DFT results

Q: What does HSE06+D3 give for SrO4Br2 (Ccce)?
A: The lattice parameter along the a axis is 6.105 Å, the lattice parameter b is 13.64 Å, the lattice constant c is 6.022 Å, the crystal density is 4.125 g/cm3 and the nearest-neighbor distance averaged over all atoms is 1.844 Å.

Q: What does PBEsol give for GdGe2MnRu (#119)?
A: The lattice parameter along the a axis is 4.007 Å, the lattice constant c is 10.58 Å, the crystal density is 8.963 g/cm3, the nearest-neighbor distance averaged over all atoms is 2.566 Å, the shortest bond length from Gd to its first coordination sphere is 3.104 Å and the largest Gd–ligand distance in the first coordination shell is 3.318 Å.

Q: What does HSE06 give for calcium orthostannate (#55) (-1.5% biaxial strain in the (001) plane)?
A: The lattice parameter along the a axis is 5.660 Å, the lattice parameter b is 9.610 Å, the lattice constant c is 3.296 Å, the crystal density is 4.870 g/cm3, the nearest-neighbor distance averaged over all atoms is 2.138 Å and the shortest bond length from Ca to its first coordination sphere is 2.327 Å.
Experimentally, Ca2SnO4 (Pbam) has a = 5.754, b = 9.702, c = 3.266 Å (diffraction, on the paper's own axes).

Q: What does HSE06 give for MgSn2O5 (Cmc21)?
A: The lattice parameter along the a axis is 3.921 Å, the lattice parameter b is 10.27 Å and the lattice constant c is 10.28 Å.

Task: estimate the HSE06 result for Ba4O13SSi4Zn2 (#1).
Answer: lattice parameter along the a axis 6.896 Å, lattice parameter b 7.029 Å and lattice constant c 8.491 Å

Q: What does HSE06 give for Ga2Hf3Ni4Sb2Zr (#5) (-2.4% uniaxial strain along [001])?
A: The lattice parameter along the a axis is 8.345 Å, the lattice parameter b is 11.96 Å, the lattice constant c is 5.811 Å, the crystal density is 9.922 g/cm3, the nearest-neighbor distance averaged over all atoms is 2.533 Å and the shortest bond length from Sb to its first coordination sphere is 2.553 Å.

Task: estimate the PBEsol result for Al2Na2S3Te (#5).
Answer: lattice parameter along the a axis 11.04 Å, lattice parameter b 6.377 Å, lattice constant c 6.628 Å, crystal density 2.734 g/cm3, nearest-neighbor distance averaged over all atoms 2.424 Å and conventional unit cell angle β 122.6 degrees

Task: estimate the HSE06 result for zinc incorporated on the bismuth sublattice in Bi2O12S3 (#15) (1 in 4).
Answer: lattice parameter along the a axis 17.67 Å, lattice parameter b 6.824 Å, lattice constant c 8.880 Å, average bond length at the dopant site (9 nearest neighbors) 2.616 Å and ΔV_atom/V_atom 0.593 %

Q: What does r²SCAN give for Cu4GeMg2S6Se2Si (#8)?
A: The lattice parameter along the a axis is 10.49 Å, the lattice parameter b is 7.740 Å, the lattice constant c is 7.750 Å, the crystal density is 3.979 g/cm3, the nearest-neighbor distance averaged over all atoms is 2.267 Å and the conventional unit cell angle β is 90.50 degrees.

Task: estimate the r²SCAN result for Au3Pt (#12).
Answer: lattice parameter along the a axis 5.898 Å, lattice parameter b 5.898 Å and lattice constant c 8.318 Å

Q: What does PBEsol give for manganese distannide (#140)?
A: The lattice parameter along the a axis is 6.506 Å and the lattice constant c is 5.318 Å.
Experiment gives MnSn2 (I4/mcm) a = 6.66, c = 5.44 Å (CuAl2 type, X-ray diffraction).

Q: What does PBEsol give for AgCo4Ir3 (#10)?
A: The lattice parameter along the a axis is 4.515 Å, the lattice parameter b is 5.295 Å and the lattice constant c is 4.519 Å.

Q: What does r²SCAN+D3(BJ) give for HfSn2Te6 (R-3) (at 2 GPa)?
A: The lattice parameter along the a axis is 7.143 Å, the lattice constant c is 18.50 Å, the crystal density is 7.200 g/cm3, the nearest-neighbor distance averaged over all atoms is 2.884 Å and the average distance from the Te site to its 3 nearest neighbors is 2.925 Å.

Task: estimate the r²SCAN+D4 result for orthorhombic holmium orthoferrite.
Answer: lattice parameter along the a axis 5.577 Å, lattice parameter b 7.553 Å and lattice constant c 5.221 Å
In the lab, it shows a = 5.591, b = 7.602, c = 5.278 Å (diffraction, on the paper's own axes).

Q: What does r²SCAN give for lead incorporated on the magnesium sublattice in Mg2Pt3Si (#166) (1 in 8)?
A: The lattice parameter along the a axis is 5.458 Å, the lattice constant c is 11.41 Å, the average bond length at the dopant site (16 nearest neighbors) is 3.152 Å and the ΔV_atom/V_atom is 2.099 %.

Q: What does r²SCAN give for KTe2Zr (#160)?
A: The lattice parameter along the a axis is 4.154 Å, the lattice constant c is 25.41 Å, the crystal density is 5.057 g/cm3, the nearest-neighbor distance averaged over all atoms is 3.077 Å and the separation of the closest pair of atoms is 2.954 Å.

Task: estimate the r²SCAN result for TiPt2Al (P4/mmm).
Answer: lattice parameter along the a axis 2.852 Å, lattice constant c 7.261 Å, crystal density 13.08 g/cm3, nearest-neighbor distance averaged over all atoms 2.668 Å, shortest bond length from Al to its first coordination sphere 2.621 Å and largest Al–ligand distance in the first coordination shell 2.852 Å

Task: estimate the rVV10 result for C12H36Br2P4Tc (I-42m) (at 3 GPa).
Answer: lattice parameter along the a axis 9.005 Å, lattice constant c 11.34 Å, crystal density 2.030 g/cm3, nearest-neighbor distance averaged over all atoms 1.226 Å, shortest bond length from H to its first coordination sphere 1.090 Å and largest H–ligand distance in the first coordination shell 1.099 Å
In experiments on C12H36Br2P4Tc (I-42m) at ambient pressure, a = 9.477, c = 12.123 Å (150 K, X-ray diffraction).

Q: What does r²SCAN give for copper incorporated on the iron sublattice in CrFeLaP2 (#119) (1 in 5)?
A: The lattice parameter along the a axis is 3.780 Å, the lattice constant c is 11.95 Å, the average bond length at the dopant site (4 nearest neighbors) is 2.343 Å and the ΔV_atom/V_atom is 0.882 %.

Q: What does PBEsol give for Ga5RhU (#123)?
A: The lattice parameter along the a axis is 4.258 Å, the lattice constant c is 6.684 Å, the crystal density is 9.450 g/cm3 and the nearest-neighbor distance averaged over all atoms is 2.634 Å.
Measurements on Ga5RhU (P4/mmm) find a = 4.299, c = 6.8 Å (HoGa5Co type).

Task: estimate the r²SCAN result for hafnium incorporated on the tantalum sublattice in N7Nb4Ta2V (#187) (16.7% Hf).
Answer: lattice parameter along the a axis 2.930 Å, lattice constant c 19.92 Å, average bond length at the dopant site (6 nearest neighbors) 2.251 Å and ΔV_atom/V_atom 0.420 %

Task: estimate the PBEsol result for CuH2K (#12) (+2% uniaxial strain along [001]).
Answer: lattice parameter along the a axis 11.09 Å, lattice parameter b 4.615 Å, lattice constant c 5.719 Å, crystal density 2.767 g/cm3, nearest-neighbor distance averaged over all atoms 1.995 Å and shortest bond length from H to its first coordination sphere 1.697 Å

Task: estimate the r²SCAN result for AlCuSe4Sn (#74).
Answer: lattice parameter along the a axis 7.560 Å, lattice parameter b 7.682 Å and lattice constant c 10.76 Å

Task: estimate the r²SCAN result for Al3CuTi2 (#166) (+2.25% biaxial strain in the (11-20) plane).
Answer: lattice parameter along the a axis 5.225 Å, lattice constant c 12.11 Å, crystal density 4.248 g/cm3, nearest-neighbor distance averaged over all atoms 2.655 Å, shortest bond length from Al to its first coordination sphere 2.506 Å and largest Al–ligand distance in the first coordination shell 2.613 Å

Q: What does r²SCAN give for Ga2IrSc (#63)?
A: The lattice parameter along the a axis is 4.198 Å, the lattice parameter b is 9.638 Å, the lattice constant c is 6.609 Å, the crystal density is 9.357 g/cm3, the nearest-neighbor distance averaged over all atoms is 2.591 Å and the shortest bond length from Ir to its first coordination sphere is 2.536 Å.

Q: What does r²SCAN give for Cd2Ga2O5 (#160)?
A: The lattice parameter along the a axis is 3.287 Å, the lattice constant c is 36.52 Å, the crystal density is 6.479 g/cm3, the nearest-neighbor distance averaged over all atoms is 2.038 Å and the average distance from Cd to its 4 nearest neighbors is 2.156 Å.

Q: What does r²SCAN give for selenium incorporated on the oxygen sublattice in a sheet of Ge2O3 (1 in 18)?
A: The lattice parameter along the a axis is 4.920 Å, the thickness excluding van der Waals radii is 4.286 Å, the average bond length at the dopant site (3 nearest neighbors) is 2.482 Å and the areal strain based on area per atom is 2.512 %.

Q: What does revPBE+D3 give for orthorhombic perovskite silver niobate (#57)?
A: The lattice parameter along the a axis is 5.585 Å, the lattice parameter b is 5.651 Å and the lattice constant c is 15.583 Å.
When it is measured, a = 5.547, b = 5.604, c = 15.642 Å (polycrystal, 295 K, on the paper's own axes).

Q: What does HSE06+D3 give for HfSSe5Sn2 (#156) (-1.5% uniaxial strain along [1-100])?
A: The lattice parameter along the a axis is 3.727 Å, the lattice constant c is 19.01 Å, the crystal density is 6.064 g/cm3, the nearest-neighbor distance averaged over all atoms is 2.639 Å, the shortest bond length from Se to its first coordination sphere is 2.663 Å and the largest Se–ligand distance in the first coordination shell is 2.687 Å.

Task: estimate the r²SCAN+D3 result for B2 ScCu (Pm-3m).
Answer: lattice parameter along the a axis 3.212 Å
In the lab, it shows a = 3.256 Å (CsCl type, 298 K).

Task: estimate the r²SCAN result for lead incorporated on the tantalum sublattice (7-fold site) in B4Ta3 (#71) (1 in 15).
Answer: lattice parameter along the a axis 3.114 Å, lattice parameter b 3.333 Å, lattice constant c 14.18 Å, average bond length at the dopant site (7 nearest neighbors) 2.576 Å and ΔV_atom/V_atom 2.018 %

Q: What does r²SCAN give for Cu3Ni2Y2 (#12)?
A: The lattice parameter along the a axis is 9.600 Å, the lattice parameter b is 4.019 Å, the lattice constant c is 6.308 Å, the crystal density is 7.164 g/cm3, the nearest-neighbor distance averaged over all atoms is 2.560 Å and the conventional unit cell angle β is 112.3 degrees.